Formula	Space group	Case	Theory	Remark	Result	lab value
zinc tungsten oxide (ZnWO<sub>4</sub>)	P2<sub>1</sub>/c	holes	HSE06 + spin-orbit coupling	-	S (900 K, doping 1e+18 cm⁻³) 655 μV K⁻¹; S (900 K, doping 1e+19 cm⁻³) 458 μV K⁻¹; S (900 K, doping 1e+20 cm⁻³) 271 μV K⁻¹; S (900 K, doping 1e+21 cm⁻³) 135 μV K⁻¹	-
D023 titanium trialuminide	I4/mmm	-	DFT-r2SCAN	-	plasma energy ħω_p along a 4.3 eV; ω<sub>p</sub> (E ∥ c) 3.1 eV	-
ditin(II) oxide sulfate (Sn<sub>2</sub>O(SO<sub>4</sub>))	P-42<sub>1</sub>c	-	DFT-r2SCAN	-	formation enthalpy -1.45 eV/atom	-
C22H20N2O8	P-1	-	r²SCAN+rVV10	-	K/G 2.13; longitudinal elastic wave velocity (v<sub>l</sub>) 4.35 km s⁻¹; shear wave velocity 2.33 km s⁻¹; mean acoustic wave velocity 2.61 km s⁻¹; Debye temperature 373 K; lower limit of lattice thermal conductivity 1.2 W/mK	-
CsCr<sub>5</sub>S<sub>8</sub>	C2/m	for T = 600 K	DFT-r2SCAN	-	50% quantile of the κ<sub>L</sub>-weighted phonon frequency distribution for a 100 nm grain size 106 cm-1; 90% quantile of the κ<sub>L</sub>-weighted phonon frequency distribution for a 100 nm grain size 199 cm-1	-
TaMo<sub>4</sub>S<sub>10</sub>	P1	-	r²SCAN+rVV10	-	resistivity–mean free path product along the worst axis 72.7 ×10⁻¹⁶ Ω m²	-
RbKBa2Br6	R3	-	r²SCAN+rVV10	-	avg. Bader vol. (Rb) 29.0 Å^3; avg. Bader vol. (K) 22.3 Å^3; avg. Bader vol. (Ba) 28.8 Å^3; avg. Bader vol. (Br) 47.1 Å^3	-
TlAgPuTe<sub>3</sub>	Cmcm	-	r²SCAN+rVV10	-	electron effective mass 3.40 mₑ	-
LiMgAuSn	F-43m	Sn-119 Mossbauer data	DFT-r2SCAN	-	Sn isomer shift δ (vs. CaSnO<sub>3</sub> or SnO<sub>2</sub>) 1.81 mm/s; Mössbauer quadrupole splitting of tin 0.00 mm/s	-
Tl<sub>2</sub>YPaSe<sub>4</sub>	P2/m	-	r²SCAN+rVV10	-	DOS at the Fermi level (SOC included) 0.36 per eV per atom	-
BaFe<sub>2</sub>S<sub>4</sub>	I422	start: r²SCAN	spin-polarised G₀W₀@r²SCAN	-	G0W0 quasiparticle energy of the lowest unoccupied d level measured from E<sub>C</sub> (r2SCAN start) 0.00 eV	-
Rb<sub>2</sub>NaPaTe<sub>4</sub>	P2/m	for T = 300 K	r²SCAN+rVV10	-	intragrain lattice thermal conductivity along a for a grain size of 100 nm 0.67 W/mK; lattice thermal conductivity κ<sub>L</sub> of an individual 100 nm crystallite along the b axis 1.1 W/mK; grain-interior phonon thermal conductivity parallel to c at 100 nm grain size 1.1 W/mK	-
Sb2Se2Te	R-3m	+2% uniaxial strain along [0001]	rVV10	-	average volume per atom 30.4 Å^3/atom	unstrained Sb2Se2Te (R3m): volume 28.79 Å³/atom (diffraction)
NaLiPaCl<sub>6</sub>	P-31c	-	r²SCAN+rVV10	-	E_above_hull 0.0 meV atom⁻¹; crystal binding energy relative to isolated atoms 4.17 eV/atom; volumetric mass density 3.41 g/cm3; E<sub>form</sub> (SOC) -2.225 eV/atom	-
RbScPuBr<sub>6</sub>	P-31c	-	r²SCAN+U	-	Sc–Br nearest-neighbor distance 2.70 Å; Pu–Br nearest-neighbor distance 2.97 Å; Rb–Br nearest-neighbor distance 3.44 Å	-
Rb<sub>2</sub>Fe<sub>2</sub>I<sub>7</sub>	Cm	-	r²SCAN+U+rVV10	-	Fe–I nearest-neighbor distance 2.56 Å; Rb–I nearest-neighbor distance 3.70 Å	-
ScPt2Cu	P4/mmm	-	DFT-r2SCAN	-	calculated VBM–CBM gap 0.00 eV	-
Si–Ca–Ba–O glass (22.2 at.% Si, 9.3 at.% Ca, 7.4 at.% Ba and 61.1 at.% O)	-	-	r²SCAN+rVV10	a learned potential made the glass	specific heat capacity in the harmonic approximation at 100 K 0.246 J g⁻¹ K⁻¹; specific heat capacity in the harmonic approximation at 150 K 0.357 J g⁻¹ K⁻¹; specific heat capacity in the harmonic approximation at 200 K 0.442 J g⁻¹ K⁻¹; specific heat capacity in the harmonic approximation at 250 K 0.510 J g⁻¹ K⁻¹; specific heat capacity in the harmonic approximation at 300 K 0.565 J g⁻¹ K⁻¹; specific heat capacity in the harmonic approximation at 400 K 0.645 J g⁻¹ K⁻¹	-
Ca<sub>3</sub>PbMo<sub>2</sub>O<sub>10</sub>	Pmm2	-	rev-vdW-DF2	-	median of the optical transition energies 6.501 eV	-
pyrite-type CdS2	Pa-3	-	r²SCAN+rVV10	-	volumetric mass density 4.66 g/cm3; signed distance to the hull of all other phases (positive above) 20 meV atom⁻¹; crystal binding energy relative to isolated atoms 3.00 eV/atom	-
Tl2PtCl6(111)/MoSe2(0001) junction	-	-	r²SCAN+rVV10	-	W<sub>sep</sub> 0.352 J/m2; minimum interfacial distance 3.67 Å; dipole-induced potential shift at the interface 0.151 eV	-
cobalt diarsenide (CoAs<sub>2</sub>)	Pnnm	electrons as charge carriers	HSE06 + spin-orbit coupling	-	S (300 K, doping 1e+18 cm⁻³) -2 μV K⁻¹; S (300 K, doping 1e+19 cm⁻³) -2 μV K⁻¹; S (300 K, doping 1e+20 cm⁻³) -2 μV K⁻¹; S (300 K, doping 1e+21 cm⁻³) -3 μV K⁻¹	-
Ti<sub>2</sub>As	I4/mmm	-	DFT-r2SCAN	-	elastic constant C<sub>11</sub> 202 GPa; elastic constant C<sub>12</sub> 117 GPa; elastic constant C<sub>13</sub> 95.3 GPa; elastic constant C<sub>33</sub> 281 GPa; elastic constant C<sub>44</sub> 56.2 GPa; elastic constant C<sub>66</sub> 112 GPa	-
GaOF	P4<sub>1</sub>2<sub>1</sub>2	-	DFT-r2SCAN	-	vibrational Helmholtz free energy at 50 K 66 meV atom⁻¹; vibrational Helmholtz free energy at 100 K 65 meV atom⁻¹; vibrational Helmholtz free energy at 200 K 56 meV atom⁻¹; vibrational Helmholtz free energy at 298 K 40 meV atom⁻¹; vibrational Helmholtz free energy at 600 K -47 meV atom⁻¹; vibrational Helmholtz free energy at 1000 K -217 meV atom⁻¹	-
Gd<sub>3</sub>Si<sub>2</sub>	P4/mbm	-	rev-vdW-DF2+U	-	net spin moment 4.49 μ_B/atom	-
Ca<sub>6</sub>Mg<sub>2</sub>CN	P4/mmm	pressure: 2 GPa	DFT (LDA)	-	DOS within ~0.2 eV of E<sub>F</sub> 0.901 states/eV per atom	-
Zr2TiZn	P42/mmc	-	MS-B86bl	-	DOS within ~0.2 eV of E<sub>F</sub> 0.988 states/eV per atom	-
Ca<sub>4</sub>HgSn<sub>2</sub>	R-3m	-	DFT-r2SCAN	-	real part ε<sub>1</sub> of the complex permittivity for 633 nm light 0.77; dielectric loss factor ε″ at 633 nm wavelength 26	-
HoIn3	Pm-3m	(111) surface, ending in HoIn3 over HoIn3	DFT-r2SCAN	-	mean tensile surface stress (τ<sub>11</sub> + τ<sub>22</sub>)/2 2.1 N/m	-
CuSbSe	Pnma	-	r²SCAN+rVV10	-	average volume per atom 24.4 Å^3/atom	-
potassium molybdate(VI) (K<sub>2</sub>MoO<sub>4</sub>)	C2/m	(001) face, differently terminated	r²SCAN+rVV10	-	specific surface energy 0.46 J/m2	-
Au<sub>4</sub>SnP<sub>10</sub>	R3m	-	DFT-HSE06	-	calculated VBM–CBM gap 0.00 eV	-